Simulation summary

LaY2Al (space group P4/mmm, no. 123) / r²SCAN / wavelength (dip in reflectance): 560 nm / reflectance (dip in reflectance): 53 %
Pd2B (space group Pbcn, no. 60) / r²SCAN / volume: 12.7 Å³/atom; vs expt.: Pd2B (Pnnm): volume = 12.47 Å³/atom (diffraction)
WSe0.222S1.778 (space group P6_3/mmc, no. 194), random solid solution / HSE / calculated band gap: 1.57 eV
amorphous (SnO2)0.789(WO3)0.158(In2O3)0.053 / r2SCAN+rVV10 (remark: a learned potential made the glass) / mean Born charge (In): 3.53 e / mean Born charge (O): -2.09 e / mean Born charge (Sn): 4.23 e / mean Born charge (W): 5.67 e
orthorhombic GeSe(100) covered by cubic RhSi(110), lattice match 2 / r2SCAN+rVV10 / shortest distance across: 2.52 Å / interface dipole: 0.534 eV
In4As3P (space group P-43m, no. 215) / r²SCAN / band gap's slope at 300 K (by vibrations at a fixed lattice): -0.18 meV/K / band gap's zero point shift (by vibrations at a fixed lattice): -26 meV / band gap's shift at 300 K (by vibrations at a fixed lattice): -65 meV
Y6SbP2Se3 (space group C2/m, no. 12) / r²SCAN / unscreened plasma energy of free electrons: 3.31 eV / least unscreened plasma energy over polarisations: 2.68 eV / lowest plasmon: 1.65 eV / width of clear window above plasmon: 0.00 eV / sunlight absorbed by an opaque piece: 58 % / daylight through a 10 nm film: 67 %
amorphous Sn38Zn34Ga28 oxide / r2SCAN+rVV10 (remark: a learned potential made the glass) / mean Born charge (Ga): 3.02 e / mean Born charge (O): -2.05 e / mean Born charge (Sn): 4.00 e / mean Born charge (Zn): 2.21 e
MgIn2Se4 (space group P-42m, no. 111) / r2SCAN+rVV10 / distance to the next valence band: 0.00 eV
Ca3Tl (space group Fm-3m), (111) surface, ending in Ca over Tl / r²SCAN / work function: 2.20 eV
MgB2GeO6 (space group R-3, no. 148) / HSE / lattice constant a: 4.569 Å / lattice constant c: 14.42 Å / density: 4.099 g/cm³ / mean distance to the nearest neighbour: 1.501 Å
Mg3VI8 (space group R-3m, no. 166) / r2SCAN+U+rVV10 / formation energy: -1.11 eV/atom
Ga3AlO6 (space group P-1, no. 2) / r²SCAN / band gap's slope at 300 K (by thermal expansion): -0.16 meV/K / band gap's zero point shift (by thermal expansion): -70 meV / band gap's shift at 300 K (by thermal expansion): -93 meV
Ti5TaNb6 (space group Cmmm, no. 65) / r²SCAN / nearest neighbours (Ta–Nb): 2.83 Å / nearest neighbours (Ti–Nb): 2.83 Å
Hf5Ga3 on Ga2AsSb(001) / r2SCAN with HSE06 band edges (remark: this method failed its lab check) / electron barrier: 0.09 eV / hole barrier: 0.32 eV
antiperovskite Sr3BiN(110) covered by layered LiNbO2(0001) / r2SCAN+rVV10 / work of separation: 0.88 J/m² / shortest distance across: 2.53 Å / interface dipole: -0.92 eV
LiZr2N3 (space group Cmcm, no. 63) / HSE / net magnetic moment: 0.00 μB/atom
KAlO2 (space group Pna2_1, no. 33) / HISS / calculated band gap: 6.63 eV
Cu8Ga2Al (space group C2/m) / r²SCAN / rms displacement at 298 K (Cu, a): 0.087 Å / rms displacement at 298 K (Cu, b): 0.083 Å / rms displacement at 298 K (Cu, c): 0.085 Å / rms displacement at 298 K (Ga, a): 0.085 Å / rms displacement at 298 K (Ga, b): 0.081 Å / rms displacement at 298 K (Ga, c): 0.082 Å
Nb2Ga3Al4 (space group C2/m, no. 12) / r²SCAN / elastic constant (C11): 223 GPa / elastic constant (C12): 63.2 GPa / elastic constant (C13): 57.3 GPa / elastic constant (C22): 210 GPa / elastic constant (C23): 89.9 GPa / elastic constant (C33): 240 GPa
V2WAl (space group P4/mmm, no. 123) / r²SCAN / mean Bader charge (V): 0.51 e / mean Bader charge (W): -1.09 e / mean Bader charge (Al): 0.07 e
RbCrGeSe3 (space group P2_1/m, no. 11) / r2SCAN+rVV10 / volume: 26.1 Å³/atom
Mg2InVN4 (space group Pmn2_1, no. 31), hole-type charge carriers / r2SCAN with spin–orbit coupling / Seebeck coefficient at 600 K (doping 1e+18 per cm³): 750 μV/K / Seebeck coefficient at 600 K (doping 1e+19 per cm³): 552 μV/K / Seebeck coefficient at 600 K (doping 1e+20 per cm³): 355 μV/K / Seebeck coefficient at 600 K (doping 1e+21 per cm³): 166 μV/K
BaPb3SbSe2Br (space group Immm, no. 71) / r²SCAN / highest zone-centre vibration of the computed cell: 156.6 cm⁻¹
CaFeB14 (space group Imma, no. 74) / r²SCAN / mean Bader basin volume (Ca): 11.5 Å³ / mean Bader basin volume (Fe): 8.8 Å³ / mean Bader basin volume (B): 7.7 Å³
filled skutterudite ThFe4P12 / r2SCAN with spin–orbit coupling (remark: The undoped crystal's own electrons and holes change the coefficient by 10 μV/K or more up to 10¹⁸ per cm³ at 900 K, and the second set's often at heavier doping and lower temperature too. Those values hang on the gap, and on giving electrons and holes the same relaxation time. r2SCAN usually makes a gap too narrow. HSE06 gives these bands a gap of 1.05 eV) / undoped conductivity over relaxation time (600 K): 0.0051 ×10¹⁸ per Ω m s / undoped conductivity over relaxation time (900 K): 0.11 ×10¹⁸ per Ω m s
BaAg2O4 (space group I41/a) / r²SCAN / strongest infrared line: 582 cm-1 / strongest infrared line's intensity: 1205 km/mol / total infrared intensity: 3136 km/mol / highest polar longitudinal frequency: 636 cm-1
AuSn3Sb2 (space group I4/mmm, no. 139), Mg_Sn defect (next to 4 Au and 2 Sb), 1 in 15 / optB88-vdW / density of states within about 0.4 eV of the Fermi level: 0.468 states/eV per atom
TiCr5Al2 (space group P-4m2, no. 115) / PET-OMat-S (machine-learned potential) / shear modulus (Hill average): 75.95 GPa / Young's modulus (Hill average): 191.9 GPa / elastic constant C11: 259.2 GPa / elastic constant C12: 49.23 GPa / elastic constant C13: 90.64 GPa / elastic constant C33: 237.9 GPa
SrGeTeO6 (space group P-31c, no. 163) / r²SCAN / hole mass (in the ab plane): 7.9 m_e / hole mass (along c): 5.8 m_e
BaIr2Si2 (space group Fddd, no. 70) / r²SCAN / interband ε2 (0.5 eV): 49 / interband ε2 (0.75 eV): 36 / interband ε2 (1 eV): 19 / interband ε2 (1.25 eV): 15 / interband ε2 (1.5 eV): 12 / interband ε2 (2 eV): 7.6
TiMo3Te8 (space group Pmm2, no. 25), Mo_Te^{×} defect (site 4 of 4), 24-atom cell / r2SCAN+rVV10+SOC / density of states within about 0.4 eV of the Fermi level: 0.524 states/eV per atom